Benchmark for K2UO4 (I4/mmm)

Volume: calculated: HSE06 17.76 Å³/atom; revTPSS 18.05 Å³/atom; r²SCAN+rVV10+SOC 17.43 Å³/atom; r²SCAN-L 17.8 Å³/atom; HISS+SOC 17.48 Å³/atom; r²SCAN+rVV10 17.5 Å³/atom; LDA+U+SOC 16.89 Å³/atom; SevenNet-0 (machine-learned potential) 18.23 Å³/atom; r2SCAN 17.76 Å³/atom; rVV10+U 18.18 Å³/atom; MACE-MPA-0 (machine-learned potential) 18.37 Å³/atom; CHGNet 0.3.0 (machine-learned potential) 18.21 Å³/atom; PBEsol 17.54 Å³/atom; PBE 18.27 Å³/atom | measured: 17.62 Å³/atom (diffraction)
Formation energy: calculated: SevenNet-0 (machine-learned potential) -2.723 eV/atom; revTPSS -2.614 eV/atom; PBE -2.653 eV/atom; r²SCAN+rVV10 -2.872 eV/atom; MACE-MPA-0 (machine-learned potential) -2.816 eV/atom; r2SCAN -2.853 eV/atom; r²SCAN+D3(BJ) -2.871 eV/atom; HSE06 -2.787 eV/atom; r²SCAN+D3(BJ)-ATM -2.875 eV/atom; PBEsol -2.664 eV/atom | measured: -1920 kJ/mol, or -2.843 eV/atom (formation enthalpy, 298.15 K, solution calorimetry); -1921.3 kJ/mol, or -2.8447 eV/atom (formation enthalpy, 298 K); -1921 kJ/mol, or -2.845 eV/atom (formation enthalpy, 298.15 K, National Bureau of Standards evaluation of thermochemical measurements); -1920.7 kJ/mol, or -2.8438 eV/atom (formation enthalpy, 298.15 K, solution calorimetry)
Lattice constant c: calculated: r2SCAN 13.2 Å; PBEsol 13.17 Å; HSE06 13.17 Å | measured: 13.188 Å (powder, 295 K, X-ray diffraction)
Lattice constant a: calculated: r2SCAN 4.34 Å; HSE06 4.345 Å; PBEsol 4.318 Å | measured: 4.332 Å (K2NiF4 type); 4.332 Å (powder, 295 K, X-ray diffraction); 4.335 Å (α); 4.31 Å (tetragonal, powder X-ray diffraction)